| Formula | Symmetry | Case | measured | Method | Result |
|---|---|---|---|---|---|
| ordered TiGe₀.₂₅Si₀.₇₅ | P2₁/m | neutral Ti vacancy, site 2e at 0.37 0.25 0.34, Ti-rich | - | r2SCAN | unrelaxed formation energy 3.34 eV; change of net moment 0.0 μB |
| Ba12 O19 V4(001) surface | C2/m | terminated by Ba over Ba₂O and, on the other side, terminated by 2 O over 2 O and Ba₂V₂O₂ | - | r2SCAN | mean surface energy 0.59 J/m²; mean tensile surface stress averaged over directions 0.1 N/m |
| Ga3 Mg1 Pd4 Y2 | P4̄m2 | - | - | r2SCAN | colour CIELAB (L*) 81; colour CIELAB (a*) 2; colour CIELAB (b*) 21; colour CIELAB (C*) 21 |
| ordered MgSiAs₁.₅P₀.₅ | C2 | positive charge carriers (holes) | - | r²SCAN + spin-orbit coupling | highest power factor over relaxation time (with a coefficient of at least 100 microvolt per K, 300 K) 17 ×10¹⁰ W/(m K² s) |
| aluminium fluoride | Cmmm | - | AlF3 (R-3c): bulk modulus 53.06 GPa (powder, 295 K, diamond-anvil X-ray diffraction) | r2SCAN | gap slope with pressure 59.3 meV/GPa; computed gap slope with log volume -4.67 eV; hydrostatic bulk modulus 78.7 GPa |
| Ca2Ni4IrGe3 | P-4m2 | - | - | r2SCAN | states at Fermi level with spin-orbit coupling 0.83 per eV per atom |
| Ga1 Ge1 Mn1 | P4/nmm | - | - | r2SCAN | energy of formation -0.12 eV/atom |
| orthorhombic perovskite magnesium metagermanate | - | - | MgGeO3 (phase not stated): refractive index 1.741 (at 589 nm, least principal value) | r2SCAN | lowest optical phonon at the zone centre (negative if imaginary) -33.46 cm⁻¹; mean electronic relative permittivity 3.714; long-wavelength refractive index (mean over directions) 1.927 |